compound	space group	case	method	remark	result	lab value
Sr$_3$Pd$_2$O$_6$	C2/c	absolute temperature 600 K	r²SCAN	-	lattice thermal conductivity 2.6 W/(m K); isotopically pure lattice thermal conductivity 2.6 W/(m K); lattice thermal conductivity in 100 nm grains 2.2 W/(m K); lattice thermal diffusivity 0.94 mm²/s; isochoric heat capacity 2.78 MJ/(m³ K); heat capacity weighted anharmonic linewidth percent of frequency 3.3	-
La2GaSbO7	Imma	at 300 K	r²SCAN	-	lattice thermal conductivity 3.4 W/(m K); isotopically pure lattice thermal conductivity 3.4 W/(m K); lattice thermal conductivity in 100 nm grains 2.6 W/(m K); lattice thermal diffusivity 1.4 mm²/s; isochoric heat capacity 2.48 MJ/(m³ K); heat capacity weighted anharmonic linewidth percent of frequency 3.3	-
InGa3O6	P-1	at 600 K	r²SCAN	-	lattice thermal conductivity 5.6 W/(m K); isotopically pure lattice thermal conductivity 5.6 W/(m K); lattice thermal conductivity in 100 nm grains 4.0 W/(m K); lattice thermal diffusivity 1.7 mm²/s; isochoric heat capacity 3.35 MJ/(m³ K); heat capacity weighted anharmonic linewidth percent of frequency 3.0	-
sodium yttrium orthosilicate (NaYSiO$_4$)	Pnma	absolute temperature 600 K	r²SCAN	-	lattice thermal conductivity 2.9 W/(m K); isotopically pure lattice thermal conductivity 2.9 W/(m K); lattice thermal conductivity in 100 nm grains 2.4 W/(m K); lattice thermal diffusivity 1.0 mm²/s; isochoric heat capacity 2.85 MJ/(m³ K); heat capacity weighted anharmonic linewidth percent of frequency 3.6	-
MgGaAlTe$_4$	I$\bar{4}$	absolute temperature 600 K	r²SCAN+rVV10	-	lattice thermal conductivity 2.0 W/(m K); isotopically pure lattice thermal conductivity 2.1 W/(m K); lattice thermal conductivity in 100 nm grains 1.4 W/(m K); lattice thermal diffusivity 1.6 mm²/s; isochoric heat capacity 1.27 MJ/(m³ K); heat capacity weighted anharmonic linewidth percent of frequency 2.3	-
Ca$_3$V$_2$O$_3$S$_4$	P6$_3$	absolute temperature 600 K	r²SCAN	-	lattice thermal conductivity (a) 0.85 W/(m K); lattice thermal conductivity (b) 0.85 W/(m K); lattice thermal conductivity (c) 1.2 W/(m K)	-
Ba$_2$ZnAsN	P2$_1$/m	absolute temperature 600 K	r²SCAN+rVV10	-	lattice thermal conductivity 1.3 W/(m K); isotopically pure lattice thermal conductivity 1.3 W/(m K); lattice thermal conductivity in 100 nm grains 1.1 W/(m K); lattice thermal diffusivity 0.82 mm²/s; isochoric heat capacity 1.58 MJ/(m³ K); heat capacity weighted anharmonic linewidth percent of frequency 5.4	-
BaGeS$_2$	P2$_1$/c	absolute temperature 600 K	r²SCAN+rVV10	-	lattice thermal conductivity (a) 0.66 W/(m K); lattice thermal conductivity (b) 0.38 W/(m K); lattice thermal conductivity (c) 0.65 W/(m K)	-
RuS2	Pnnm	at 300 K	r²SCAN	-	lattice thermal conductivity 34 W/(m K); isotopically pure lattice thermal conductivity 37 W/(m K); lattice thermal conductivity in 100 nm grains 19 W/(m K); lattice thermal diffusivity 15 mm²/s; isochoric heat capacity 2.25 MJ/(m³ K); heat capacity weighted anharmonic linewidth percent of frequency 0.32	RuS2 (Pa-3): thermal conductivity = 20 W/(m K) (polycrystal, 300 K)
Ag$_2$MnSnS$_4$	I$\bar{4}$	absolute temperature 300 K	r²SCAN	-	lattice thermal conductivity 0.78 W/(m K); isotopically pure lattice thermal conductivity 0.78 W/(m K); lattice thermal conductivity in 100 nm grains 0.60 W/(m K); lattice thermal diffusivity 0.48 mm²/s; isochoric heat capacity 1.62 MJ/(m³ K); heat capacity weighted anharmonic linewidth percent of frequency 4.3	-
ordered In$_{2.5}$Ga$_{0.5}$S$_4$	I$\bar{4}$	absolute temperature 300 K	r²SCAN	metallic, and in good metals electrons carry most of the heat; the lattice part leaves out scattering by electrons, so may be too high	lattice thermal conductivity (a) 0.63 W/(m K); lattice thermal conductivity (b) 0.63 W/(m K); lattice thermal conductivity (c) 0.49 W/(m K)	-
Ba$_2$Bi$_2$O$_2$Te$_3$	C2/m	absolute temperature 600 K	r²SCAN+rVV10	-	lattice thermal conductivity (a) 0.49 W/(m K); lattice thermal conductivity (b) 1.2 W/(m K); lattice thermal conductivity (c) 0.57 W/(m K)	-
Sc$_2$TiO$_5$	Cmc2$_1$	absolute temperature 600 K	r²SCAN	-	lattice thermal conductivity 4.5 W/(m K); isotopically pure lattice thermal conductivity 4.5 W/(m K); lattice thermal conductivity in 100 nm grains 3.6 W/(m K); lattice thermal diffusivity 1.5 mm²/s; isochoric heat capacity 3.05 MJ/(m³ K); heat capacity weighted anharmonic linewidth percent of frequency 5.6	-
CaCrF$_4$	I4/mcm	absolute temperature 600 K	r²SCAN+U	-	lattice thermal conductivity (a) 2.4 W/(m K); lattice thermal conductivity (b) 2.4 W/(m K); lattice thermal conductivity (c) 2.8 W/(m K)	-
magnesium orthogermanate (Mg$_2$GeO$_4$)	Imma	absolute temperature 600 K	r²SCAN	-	lattice thermal conductivity (a) 8.2 W/(m K); lattice thermal conductivity (b) 10 W/(m K); lattice thermal conductivity (c) 9.1 W/(m K)	-
CsRbWS$_4$	P2$_1$/m	absolute temperature 300 K	r²SCAN+rVV10	-	lattice thermal conductivity (a) 0.43 W/(m K); lattice thermal conductivity (b) 0.62 W/(m K); lattice thermal conductivity (c) 0.42 W/(m K)	-
ordered LaTe$_2$Se$_{0.5}$S$_{0.5}$	Amm2	absolute temperature 300 K	r²SCAN+rVV10	metallic, and in good metals electrons carry most of the heat; the lattice part leaves out scattering by electrons, so may be too high	lattice thermal conductivity (a) 4.9 W/(m K); lattice thermal conductivity (b) 4.5 W/(m K); lattice thermal conductivity (c) 0.64 W/(m K)	-
Cr(SO$_4$)F	P$\bar{1}$	absolute temperature 300 K	r²SCAN+U	-	lattice thermal conductivity (a) 5.9 W/(m K); lattice thermal conductivity (b) 4.5 W/(m K); lattice thermal conductivity (c) 5.3 W/(m K)	-
YAg$_2$InO$_4$	P$\bar{3}$m1	absolute temperature 600 K	r²SCAN	-	lattice thermal conductivity (a) 4.9 W/(m K); lattice thermal conductivity (b) 4.9 W/(m K); lattice thermal conductivity (c) 6.3 W/(m K)	-
nickel gallate (NiGa$_2$O$_4$)	P4$_1$22	absolute temperature 600 K	r²SCAN+U	-	lattice thermal conductivity (a) 15 W/(m K); lattice thermal conductivity (b) 15 W/(m K); lattice thermal conductivity (c) 16 W/(m K)	-
SrRuTeO6	P312	at 300 K	r²SCAN	-	lattice thermal conductivity (a) 5.8 W/(m K); lattice thermal conductivity (b) 5.8 W/(m K); lattice thermal conductivity (c) 3.0 W/(m K)	-
Sr$_2$(CN$_2$)F$_2$	P$\bar{3}$m1	absolute temperature 600 K	r²SCAN	-	lattice thermal conductivity (a) 2.3 W/(m K); lattice thermal conductivity (b) 2.3 W/(m K); lattice thermal conductivity (c) 1.6 W/(m K)	-
Y$_2$NBr$_2$Cl	C2/m	absolute temperature 300 K	r²SCAN+rVV10	-	lattice thermal conductivity 3.8 W/(m K); isotopically pure lattice thermal conductivity 3.8 W/(m K); lattice thermal conductivity in 100 nm grains 2.8 W/(m K); lattice thermal diffusivity 2.4 mm²/s; isochoric heat capacity 1.57 MJ/(m³ K); heat capacity weighted anharmonic linewidth percent of frequency 1.5	-
DyPdBi	F$\bar{4}$3m	absolute temperature 300 K	r²SCAN	-	lattice thermal conductivity 7.1 W/(m K); isotopically pure lattice thermal conductivity 7.2 W/(m K); lattice thermal conductivity in 100 nm grains 4.5 W/(m K); lattice thermal diffusivity 4.3 mm²/s; isochoric heat capacity 1.64 MJ/(m³ K); heat capacity weighted anharmonic linewidth percent of frequency 0.78	-
MgHgTe2	P-4m2	at 300 K	r²SCAN+rVV10	-	lattice thermal conductivity (a) 1.3 W/(m K); lattice thermal conductivity (b) 1.3 W/(m K); lattice thermal conductivity (c) 0.95 W/(m K)	-
Co3(BO3)2	Pnnm	at 600 K	r²SCAN+U	-	lattice thermal conductivity 3.5 W/(m K); isotopically pure lattice thermal conductivity 3.6 W/(m K); lattice thermal conductivity in 100 nm grains 2.9 W/(m K); lattice thermal diffusivity 0.93 mm²/s; isochoric heat capacity 3.76 MJ/(m³ K); heat capacity weighted anharmonic linewidth percent of frequency 4.2	-
NiV(BO$_3$)$_2$	P$\bar{1}$	absolute temperature 300 K	r²SCAN+U	-	lattice thermal conductivity 14 W/(m K); isotopically pure lattice thermal conductivity 14 W/(m K); lattice thermal conductivity in 100 nm grains 9.7 W/(m K); lattice thermal diffusivity 4.7 mm²/s; isochoric heat capacity 2.91 MJ/(m³ K); heat capacity weighted anharmonic linewidth percent of frequency 1.1	-
Hg$_3$BeTe$_4$	I$\bar{4}$2m	absolute temperature 300 K	r²SCAN+rVV10	-	lattice thermal conductivity 0.66 W/(m K); isotopically pure lattice thermal conductivity 0.66 W/(m K); lattice thermal conductivity in 100 nm grains 0.44 W/(m K); lattice thermal diffusivity 0.52 mm²/s; isochoric heat capacity 1.27 MJ/(m³ K); heat capacity weighted anharmonic linewidth percent of frequency 6.6	-
NiGeTeO$_6$	P$\bar{3}$1c	absolute temperature 600 K	r²SCAN+U	-	lattice thermal conductivity 6.6 W/(m K); isotopically pure lattice thermal conductivity 6.6 W/(m K); lattice thermal conductivity in 100 nm grains 4.9 W/(m K); lattice thermal diffusivity 1.9 mm²/s; isochoric heat capacity 3.54 MJ/(m³ K); heat capacity weighted anharmonic linewidth percent of frequency 2.4	-
Ge2V2O7	C2/c	at 300 K	r²SCAN+U	-	lattice thermal conductivity 5.7 W/(m K); isotopically pure lattice thermal conductivity 5.7 W/(m K); lattice thermal conductivity in 100 nm grains 3.6 W/(m K); lattice thermal diffusivity 2.5 mm²/s; isochoric heat capacity 2.33 MJ/(m³ K); heat capacity weighted anharmonic linewidth percent of frequency 2.1	-
Mg$_2$FeNbO$_6$	R3	absolute temperature 600 K	r²SCAN+U	-	lattice thermal conductivity (a) 3.9 W/(m K); lattice thermal conductivity (b) 3.9 W/(m K); lattice thermal conductivity (c) 3.8 W/(m K)	-
BaFe$_2$(SeO$_3$)$_4$	P2/c	absolute temperature 300 K	r²SCAN+U	-	lattice thermal conductivity 1.4 W/(m K); isotopically pure lattice thermal conductivity 1.4 W/(m K); lattice thermal conductivity in 100 nm grains 1.2 W/(m K); lattice thermal diffusivity 0.65 mm²/s; isochoric heat capacity 2.14 MJ/(m³ K); heat capacity weighted anharmonic linewidth percent of frequency 3.1	-